DFT results

| compound | space group | method | result | experiment |
|---|---|---|---|---|
| chalcopyrite CdGeAs2 | I-42d | r2SCAN+rVV10 | G-modulus 31 GPa; tensile modulus 80 GPa | shear modulus = 29.5 GPa, Young's modulus = 74 GPa |
| KTP-type KCr(PO₄)F | - | r2SCAN+U | G-modulus 57.4 GPa; tensile modulus 141 GPa; lateral contraction ratio ν 0.23; mass density 3.20 g/cm3; bulk modulus under hydrostatic loading 86.8 GPa; universal anisotropy factor A_U 0.12 | - |
| Sr2TaVO6 | I4/m | r2SCAN+U | G-modulus 97.4 GPa; tensile modulus 246 GPa; lateral contraction ratio ν 0.26; mass density 6.71 g/cm3; bulk modulus under hydrostatic loading 173 GPa; universal anisotropy factor A_U 0.19 | - |
| Cd3ZnTe4 | I-42m | r2SCAN+rVV10 | G-modulus 16 GPa; tensile modulus 42 GPa | - |
| monoclinic Ni₂AlP | P2₁/c, monoclinic | r2SCAN | G-modulus 76.7 GPa; tensile modulus 199 GPa; lateral contraction ratio ν 0.30; mass density 5.97 g/cm3; bulk modulus under hydrostatic loading 162 GPa; universal anisotropy factor A_U 1.2 | - |
| Y2RhPt3Si4 | P-4m2 | r2SCAN | G-modulus 64.6 GPa; tensile modulus 172 GPa; lateral contraction ratio ν 0.33; mass density 9.64 g/cm3; bulk modulus under hydrostatic loading 172 GPa; universal anisotropy factor A_U 0.28 | - |
| rhombohedral Mn₄CrS₈ | R3̄m, rhombohedral | r2SCAN | G-modulus 38.4 GPa; tensile modulus 95.0 GPa; lateral contraction ratio ν 0.24; mass density 3.67 g/cm3; bulk modulus under hydrostatic loading 59.2 GPa; universal anisotropy factor A_U 0.10 | - |
| rhombohedral KPdF₆ | R3̄m, rhombohedral | r2SCAN | G-modulus 11.3 GPa; tensile modulus 29.4 GPa; lateral contraction ratio ν 0.30; mass density 3.72 g/cm3; bulk modulus under hydrostatic loading 25.0 GPa; universal anisotropy factor A_U 0.92 | - |
| Cu2MgO4 | I41/a | r2SCAN | G-modulus 71.0 GPa; tensile modulus 183 GPa; lateral contraction ratio ν 0.29; mass density 5.33 g/cm3; bulk modulus under hydrostatic loading 144 GPa; universal anisotropy factor A_U 0.45 | - |
| hexagonal Zr₅Ge₃O | P6₃/mcm, hexagonal | r2SCAN | G-modulus 93.2 GPa; tensile modulus 232 GPa; lateral contraction ratio ν 0.24; mass density 7.35 g/cm3; bulk modulus under hydrostatic loading 151 GPa; universal anisotropy factor A_U 0.04 | - |
| Zr4AuC2 | Cmcm | r2SCAN | G-modulus 92.2 GPa; tensile modulus 234 GPa; lateral contraction ratio ν 0.27; mass density 8.28 g/cm3; bulk modulus under hydrostatic loading 169 GPa; universal anisotropy factor A_U 0.18 | - |
| tetragonal CrNb₅O₄ | P4/mmm, tetragonal | r2SCAN | G-modulus 110 GPa; tensile modulus 285 GPa | - |
| monoclinic Au₂SbS₂ | C2/m, monoclinic | r2SCAN+rVV10 | G-modulus 6.9 GPa; tensile modulus 19.2 GPa; lateral contraction ratio ν 0.40; mass density 7.95 g/cm3; bulk modulus under hydrostatic loading 30.0 GPa; universal anisotropy factor A_U 7.6 | - |
| spinel CuFeCr₄S₈ | - | r2SCAN | G-modulus 46.1 GPa; tensile modulus 119 GPa; lateral contraction ratio ν 0.29; mass density 3.99 g/cm3; bulk modulus under hydrostatic loading 94.9 GPa; universal anisotropy factor A_U 0.05 | - |
| K3Pb5ThF17 | P1 | r2SCAN | G-modulus 19 GPa; tensile modulus 50 GPa | - |
| ZrTa3C | Pnma | r2SCAN | G-modulus 95 GPa; tensile modulus 245 GPa | - |
| tetragonal Co₃Ga₂Al | P4/mmm, tetragonal | r2SCAN | G-modulus 102 GPa; tensile modulus 259 GPa; lateral contraction ratio ν 0.27; mass density 8.24 g/cm3; bulk modulus under hydrostatic loading 185 GPa; universal anisotropy factor A_U 0.79 | - |
| Mg3Rh4Ga | P4/mmm | r2SCAN | G-modulus 77.6 GPa; tensile modulus 198 GPa; lateral contraction ratio ν 0.28; mass density 8.04 g/cm3; bulk modulus under hydrostatic loading 147 GPa; universal anisotropy factor A_U 0.09 | - |
| trigonal LaCu₃S₃ | P3̄1m, trigonal | r2SCAN | G-modulus 32.7 GPa; tensile modulus 86.6 GPa; lateral contraction ratio ν 0.32; mass density 5.37 g/cm3; bulk modulus under hydrostatic loading 81.2 GPa; universal anisotropy factor A_U 1.0 | - |
| monoclinic CrPTeS₃ | C2/m, monoclinic | r2SCAN+rVV10 | G-modulus 17.1 GPa; tensile modulus 42.3 GPa; lateral contraction ratio ν 0.24; mass density 3.65 g/cm3; bulk modulus under hydrostatic loading 21.3 GPa; universal anisotropy factor A_U 3.4 | - |
| orthorhombic LiZnPO₄ | Pna2₁, orthorhombic | r2SCAN | G-modulus 31.2 GPa; tensile modulus 79.6 GPa; lateral contraction ratio ν 0.27; mass density 3.37 g/cm3; bulk modulus under hydrostatic loading 58.5 GPa; universal anisotropy factor A_U 0.24 | - |
| CaSnSe2 | R-3m | r2SCAN+rVV10 | G-modulus 32 GPa; tensile modulus 79 GPa | - |
| hexagonal GdRh₅ | P6/mmm, hexagonal | r2SCAN | G-modulus 81.5 GPa; tensile modulus 215 GPa; lateral contraction ratio ν 0.32; mass density 11.1 g/cm3; bulk modulus under hydrostatic loading 195 GPa; universal anisotropy factor A_U 0.17 | - |
| tetragonal Ca₂Mg₅As₃N₂ | I4/mmm, tetragonal | r2SCAN | G-modulus 51.9 GPa; tensile modulus 127 GPa; lateral contraction ratio ν 0.22; mass density 3.59 g/cm3; bulk modulus under hydrostatic loading 76.2 GPa; universal anisotropy factor A_U 0.16 | - |